Crystal, Space group, Case, Functional, Volume [Å³ per atom], measured
ZrRu5Si4, P4/mmm, -, PBEsol, 13.2, -
Ba2ZnSe3, Pnma, -, r2SCAN+rVV10, 29.5, -
LuHf2N2, R-3m, -, r2SCAN, 14.6, -
Ba2RhZn2, C2/m, -, r2SCAN, 29.6, -
NaCl-type LaS, -, -, r2SCAN+rVV10, 25.2, volume = 25.08 Å³/atom (diffraction)
cubic Hf3N4, I-43d, -, HSE06, 10.7, volume = 10.75 Å³/atom (diffraction)
Sc3Ru2Fe, P4/mmm, -, PBEsol, 15.7, -
MgS, P42/mnm, -2% biaxial strain in the (110) plane, r2SCAN, 23.1, unstrained MgS (Fm-3m): volume = 17.61 Å³/atom (diffraction)
ZnSnBi2, I-42d, [001] axis strained uniaxially by -1.5%, r2SCAN, 34.6, -
RbFe2PdCl8, C2/m, -, r2SCAN+U+rVV10, 27.1, -
Sr2CdIn3, Cm, -, HISS, 29.5, -
ZnS, P3m1, +1% biaxial strain in the (10-10) plane, HSE06, 20.2, unstrained ZnS (P63mc): volume = 19.81 Å³/atom (diffraction)
AgAuSe2, P21/c, -, r2SCAN, 22.9, -
SrMg2BiSb, Cmcm, -, Hartree-Fock, 33.2, -
In9GaBi2, P4/mmm, -, r2SCAN, 27.0, -
SnTeH2, R-3m, -, rVV10, 17.7, -